DFT results

Crystal & Symmetry & System & Method & Remark & Result & measured \\
\hline
BaSc$_2$O(BO$_3$)$_2$ & R32 & - & r2SCAN & - & electron Frohlich coupling 3.05; electron polaron binding 180 meV; electron polaron mass 1.2 m_e; hole Frohlich coupling 7.11; mean longitudinal polar phonon 57 meV & - \\
Sc5Rh2PdIn2 & P4/mbm & - & r2SCAN & - & states at the Fermi level 0.64 per eV per atom & - \\
GeSi7 & Cm & -1.6% biaxial strain in the (001) plane & HSE06 & without LO-TO splitting & top optical phonon 533 cm⁻¹ & - \\
Gd3AlO & Pm-3m & - & r2SCAN & - & plasma frequency 1.80 eV; rms Fermi velocity 2.61 ×10⁵ m/s; resistivity times mean free path 44.7 ×10⁻¹⁶ Ω m² & - \\
sodium promethium selenide NaPmSe$_2$ & R-3m & - & r²SCAN+rVV10 shifted to the HSE06 gap & 4f levels left out & calculated onset above band gap 0.86 eV; onset of direct absorption at 10 per μm 3.41 eV; direct absorption at 589 nm 0.00 per μm; efficiency of an ideal solar cell 0.5 μm thick by direct absorption 1.3 % & - \\
rubidium iodide (110) [Fm-3m] covered by manganese bismuth (10-10) [P6$_3$/mmc] & - & - & r²SCAN+rVV10 & this method failed a lab check: work of separation & work of separation 0.204 J/m² & - \\
Nb$_3$AsSe$_3$ & P6$_3$/m & - & r2SCAN & - & quadrupole coupling size (As) 0.497 MHz; highest NQR line (As) 0.249 MHz; field gradient Vzz (Se) 4.00 ×10²¹ V/m²; field gradient's asymmetry (Se) 0.21 & - \\
Ba3Ge2Sb4 & P21/c & - & HSE06 & - & least vertical distance from the electrons' band to the next, near its edge, in HSE06, up to 5 eV 0.00 eV & - \\
Mg$_3$Au$_4$ intermetallic & I4/mmm & - & r2SCAN & - & calculated band gap 0.00 eV & - \\
Li$_2$BaPH & Cmcm & - & r2SCAN & - & electrons per atom (filled shells, Ba 5p) 6.0; band centre from the valence band top (filled shells, Ba 5p) -13.37 eV; electrons per atom (filled shells, P 3p) 5.0; band centre from the valence band top (filled shells, P 3p) -1.35 eV; electrons per atom (filled shells, H 1s) 1.6; band centre from the valence band top (filled shells, H 1s) -3.40 eV & - \\
vanadium ruthenium germanide V$_2$RuGe & P2$_1$/m & - & r2SCAN & - & mean Bader basin volume (V) 10.5 Å³; mean Bader basin volume (Ru) 17.2 Å³; mean Bader basin volume (Ge) 15.0 Å³ & - \\
gold aluminum gallium sulfide Au$_2$AlGaS$_4$ & I222 & - & GW (G0W0@HSE06) & - & calculated band gap 2.04 eV & - \\
CeCu6O8Br & Fm-3m & - & r2SCAN & - & colour CIELAB (L*) 58; colour CIELAB (a*) 1; colour CIELAB (b*) 1; colour CIELAB (C*) 2 & - \\
Ga$_5$As$_4$Sb & Imm2 & - & LDA & doubtful: it includes the strain energy of another functional's geometry & energy of formation -0.27 eV per atom & - \\
AgCuHgSnS4 & I-4 & - & PBEsol & - & elastic constant C44 27.54 GPa; Poisson's ratio (Hill average) 0.368; longitudinal speed of sound in a polycrystal 4.047 km/s; transverse speed of sound in a polycrystal 1.847 km/s; elastic Debye temperature 220.2 K & - \\
K$_2$FeO$_6$I & Fm-3m & neutral Fe vacancy (V$_\text{Fe}$), 40-atom simulation cell & HSE06 & not the ground state & calculated gap between filled and empty levels 0.410 eV; net spin moment of the cell 18 μB; largest spin moment on one atom 4.200 μB & - \\
Sc$_4$MgZnAl$_2$ intermetallic & R-3m & - & r2SCAN & - & mean Bader charge (Sc) 1.29 e; mean Bader charge (Mg) 1.26 e; mean Bader charge (Zn) -1.39 e; mean Bader charge (Al) -2.51 e & - \\
Zr$_{11}$Ni$_4$Zn$_9$ intermetallic & Cmmm & - & r2SCAN & - & mean Bader charge (Zr) 1.27 e; mean Bader charge (Ni) -1.46 e; mean Bader charge (Zn) -0.90 e & - \\
SnP$_2$O$_7$ (tin(IV) pyrophosphate) & P-1 & - & r2SCAN & - & electron Frohlich coupling 2.51; electron polaron binding 191 meV; electron polaron mass 1.1 m_e; mean longitudinal polar phonon 74 meV & - \\
magnesium beryllium telluride MgBe$_{25}$Te$_{26}$ & P3 & - & r2SCAN & - & bulk modulus 58 GPa & - \\
ScAl$_3$N$_4$ (010) [Cm] [wurtzite (11-20)]/AlGa$_3$N$_4$ (010) [Cm] [wurtzite (11-20)] interface & - & - & r²SCAN+rVV10 with HSE06 band edges & - & valence offset (film less substrate) -0.521 eV; conduction offset (film less substrate) 0.786 eV & - \\
TaPt$_2$ intermetallic & Cmcm & - & r2SCAN & - & lattice constant a 8.435 Å; lattice constant b 4.808 Å; lattice constant c 4.767 Å; density 19.62 g/cm³; mean distance to the nearest neighbour 2.716 Å & a = 8.403, b = 4.785, c = 4.744 Å (diffraction, on the paper's own axes) \\
Cs2Al2As2S & C2/m & - & PET-OMat-S (machine-learned potential) & - & lowest optical phonon at the zone centre (negative if imaginary) 40.59 cm⁻¹ & - \\
BiLu0.25Al0.75O3/KSb0.25Ta0.75O3, strained to KSb0.25Ta0.75O3 (001) & - & - & a dielectric-dependent hybrid + spin-orbit coupling & this method failed a lab check: barrier for electrons & electron barrier from the first layer into the second 0.408 eV & - \\